Simulation summary

| Crystal | Space group | Case | Theory | Remark | Volume [Å³/atom] | lab value |
|---|---|---|---|---|---|---|
| LaNb<sub>7</sub>O<sub>12</sub> | P2<sub>1</sub>/c | - | r²SCAN | - | 12.5 | - |
| LaAgF4 | P4/mmm | - | r²SCAN | - | 15.9 | - |
| Sc<sub>3</sub>FeCo<sub>8</sub>Al<sub>4</sub> | I4/mmm | - | GGA-PBEsol | - | 12.4 | - |
| ZrReN<sub>3</sub> | Cmcm | - | r²SCAN | - | 10.5 | - |
| Lu<sub>2</sub>Te<sub>4</sub>O<sub>11</sub> | C2/c | - | r²SCAN | - | 14.1 | volume = 13.98 Å³/atom (293 K, diffraction) |
| Pb<sub>12</sub>Ti<sub>11</sub>TcO<sub>36</sub> | P4mm | - | r²SCAN | - | 12.9 | - |
| Ba3Hf2O7 | I4/mmm | - | r²SCAN | - | 15.8 | - |
| K<sub>4</sub>Ce<sub>3</sub>InS<sub>8</sub> | R-3m | - | r2SCAN+rVV10 | - | 26.9 | - |
| Sn6SiC | P3m1 | +1.5% biaxial strain in the (0001) plane | LDA | - | 27.1 | - |
| Ir<sub>2</sub>WO<sub>7</sub> | P2<sub>1</sub>/c | - | r2SCAN+rVV10 | - | 11.1 | - |
| WMo2AlC2 | P63/mmc | - | GGA-PBEsol | - | 12.3 | - |
| Sr<sub>2</sub>GaGeTe<sub>5</sub> | Cmc2<sub>1</sub> | - | r2SCAN+rVV10 | - | 31.6 | - |
| SrIn<sub>3</sub>Ga | I4mm | - | r²SCAN | - | 26.9 | - |
| KLiBeTe2 | P3m1 | - | HSE06 | - | 27.0 | - |
| ScVAs<sub>2</sub>O<sub>8</sub> | C2/m | - | r²SCAN | - | 12.2 | - |
| ZrNbGaC | P-6m2 | - | r²SCAN | - | 15.6 | - |
| Hg6S3Se2Te | P-4m2 | - | PET-OMat-S (machine-learned potential) | - | 29.8 | - |
| Bi<sub>2</sub>Se<sub>2</sub>S | R3m | - | LDA | - | 26.1 | - |
| Y<sub>4</sub>C<sub>3</sub> | I-43d | pressure: 1.5 GPa | GGA-PBEsol | - | 16.5 | - |
| Ti<sub>2</sub>CuAl<sub>3</sub> | Pm | - | GGA-PBEsol | doubtful: it relaxed to a cell whose proportions differ from the given one's by over 8% | 15.2 | - |
| BaAu<sub>2</sub>Si<sub>2</sub> | I4/mmm | - | r²SCAN | - | 21.3 | - |
| Cu2Cd0.375Zn0.625GeS4 | Pmn21 | random alloy | r²SCAN | - | 19.0 | - |
| ZrMnPd6 | P4/mmm | - | HSE06 | - | 15.6 | - |
| Au<sub>2</sub>CuSbS<sub>4</sub> | I-42m | - | HSE06 | - | 22.3 | - |